Measured properties

compound & method & unit cell volume [Å³] \\
\hline
CsCoH5C2P2O6 (P21/c, Z = 4, 293 K, diffraction) & experiment & 840.5 \\
Be2B (CaF2 type, Fm-3m, 12 atoms per cell) & experiment & 102 \\